When orthorhombic BaMgF4(010) with a mullite-type Bi2Al4O9(100) overlayer is calculated with r2SCAN+rVV10, the separation work is 0.712 J/m^2, the shortest distance across the interface is 2.43 Å and the interface dipole is -1.38 eV.
We ran DFT (r2SCAN) on Ba3In9Bi2 (space group Immm) and found that its reflectivity (450 nm) is 59 %, its reflectivity (550 nm) is 59 %, its reflectivity (633 nm) is 61 % and its reflectivity (650 nm) is 61 %.
When the (101) surface of FeCoAl2 (space group P4/mmm) is calculated with DFT (r2SCAN), the electron work function is 4.46 eV.
We ran DFT (r2SCAN) on Zr2Au3Zn3 (space group R3m) and found that its average Zr Bader charge is 1.70 e, its average Au Bader charge is -1.20 e and its average Zn Bader charge is 0.07 e.
When La2Al2Ge3 (space group C2/m) is calculated with DFT (r2SCAN), the bulk modulus is 71 GPa.
We ran DFT (r2SCAN) on Fe2NiInN (space group P4/mmm) and found that its normalized volume derivative of the magnetic moment, (V/M)(dM/dV) is 1.09 and its hydrostatic bulk modulus is 166 GPa.
We ran DFT (r2SCAN) on Ti2GaGe3 (space group Amm2) and found that its calculated density is 6.69 g/cm3, its formation energy ΔEcp relative to the most competing phases is 4 meV per atom, its E_coh per atom is 4.43 eV/atom and its DOS at the Fermi level is 0.31 per eV per atom.
When hole carriers in Ba3Ag2Te4 (space group C2/m) is calculated with r2SCAN+SOC, the maximum S²σ/τ at 300 K is 6.6 ×10¹⁰ W/(m K² s), the maximum S²σ/τ at 600 K is 17 ×10¹⁰ W/(m K² s) and the maximum S²σ/τ at 900 K is 25 ×10¹⁰ W/(m K² s).
When Y3Pt8Au (space group R3m) is calculated with DFT (r2SCAN), the plasma frequency ωp is 3.98 eV, the RMS Fermi velocity is 4.83 ×10⁵ m/s, the product of electrical resistivity ρ and carrier mean free path λ is 15.6 ×10⁻¹⁶ Ω m², the ωp,min is 3.94 eV, the ωp,max is 4.06 eV and the product of bulk resistivity and mean free path (ρ0λ) along the optimal axis is 15.6 ×10⁻¹⁶ Ω m².
When Ba2MgGa4Al3 (space group P-4m2) is calculated with DFT (r2SCAN), the imaginary dielectric function ε2 (interband only) at 3 eV is 17 and the imaginary dielectric function ε2 (interband only) at 5 eV is 4.8.
We ran r2SCAN+U on ZnV3O8 (space group Iba2) and found that its principal EFG component Vzz at the Zn site is 1.95 ×10²¹ V/m², its EFG asymmetry parameter η at the Zn site is 0.75, its unsigned quadrupole coupling constant (QCC) of Zn is 5.74 MHz and its position of the highest-frequency peak in the zinc NQR spectrum is 1.58 MHz.
When LaMgAgGe2 (space group I-4m2) is calculated with DFT (r2SCAN), the real relative permittivity (n² − k²) at 633 nm is 7.2 and the absorptive part ε2 of the complex permittivity for 633 nm light is 17.
We ran r2SCAN+rVV10 on SiTe (space group P-3m1) and found that its exfoliation energy is 57.7 meV/Å^2, its exfoliation energy per atom is 372 meV per atom, its vacuum potential jump across the isolated layer is 0.57 eV and its layer height h from lowest to highest nucleus is 1.52 Å.
When PbSnO3 (space group R-3) is calculated with N12, the theoretical energy band gap is 3.00 eV. As measured, PbSnO3 (Fd-3m) has a band gap of 2.8 eV (powder, UV-vis diffuse reflectance).
When BeHg2Se2Te (space group Imm2) is calculated with CAM-B3LYP, the theoretical energy band gap is 3.17 eV.
When K2PdCl4F2 (space group I4/mmm) is calculated with DFT (r2SCAN), the E above hull is 38 meV per atom, the E_coh per atom is 3.09 eV/atom and the calculated density is 2.92 g/cm3.
When YGaAl2 (space group Cmcm) is calculated with DFT (r2SCAN), the lightness (L*) is 79, the color coordinate a* is 1, the b* (CIELAB color) is -2 and the C* value in CIELAB color space is 3.
When WRu4 (space group I4/m) is calculated with OFR2, the density of states within about 0.2 eV of the Fermi energy is 1.023 states/eV per atom.
We ran r2SCAN+rVV10 on cubic SrS(100) with a sulvanite-type Cu3TaTe4(100) overlayer and found that its shortest distance across the interface is 2.21 Å.
We ran DFT (r2SCAN) on LaAuGe (space group P63mc) and found that its electrical resistivity at 300 K is 110.0 uOhm cm.
When a crystalline VC/ZrO2 stack is calculated with r2SCAN with HSE06 band edges (remark: a learned potential made the glass; doubtful), the p-type SBH is 3.566 eV.
We ran hybrid DFT (HSE06) on MnFe5CoGe (space group P2/m) (under biaxial strain of +3% in the (100) plane) and found that its theoretical energy band gap is 0.00 eV.
We ran DFT (r2SCAN) on Ba9Nb2(N3)N9 (space group P-1) and found that its average volume per atom is 21.0 A^3/atom. As measured, it has a volume of 20.46 Å³/atom (diffraction).
When ZnH2C4O4 (space group C2/c) is calculated with DFT (r2SCAN), the average volume per atom is 10.9 A^3/atom. As measured, ZnH2C4O4 (C2/c) has a volume of 10.84 Å³/atom (298 K, diffraction).
We ran DFT (r2SCAN) on Ag3PtCl2F6 (space group C2/m) and found that its local magnetic moment on Cl is 0.06 μB.
When Hf2Co2Ni5 (space group C2/m) is calculated with DFT (r2SCAN) (remark: metallic, and in good metals electrons carry most of the heat), the K/G is 2.46, the P-wave velocity VP is 5.19 km s⁻¹, the shear-wave speed cs is 2.67 km s⁻¹, the average sound velocity is 2.99 km s⁻¹, the characteristic Debye temperature Θ is 383 K and the theoretical minimum κL is 1.1 W m⁻¹ K⁻¹.
We ran r2SCAN+SOC on hole carriers in MgGa2TeO6 (space group C2/c) and found that its maximum S²σ/τ at 300 K is 19 ×10¹⁰ W/(m K² s), its maximum S²σ/τ at 600 K is 24 ×10¹⁰ W/(m K² s) and its maximum S²σ/τ at 900 K is 24 ×10¹⁰ W/(m K² s).
We ran DFT (r2SCAN) on Eu2CuN2 (space group I4/mmm) and found that its NN Cu–N separation is 1.85 Å and its NN Eu–N separation is 2.39 Å.
We ran DFT (r2SCAN) on HfTiPd2 (space group P21/m) and found that its E_f is -0.59 eV/atom.
When CsLiMgPo2 (space group I-4m2) is calculated with r2SCAN+rVV10, the NN Li–Po separation is 2.90 Å, the NN Mg–Po separation is 2.90 Å and the NN Cs–Po separation is 4.04 Å.
We ran r2SCAN+rVV10 on Pt3RhSe8 (space group R-3m) and found that its total DOS at the Fermi energy calculated with SOC is 0.31 per eV per atom.
When Sc3ZrO6 (space group P21/m) is calculated with DFT (r2SCAN), the net spin moment is 0.00 μB/atom.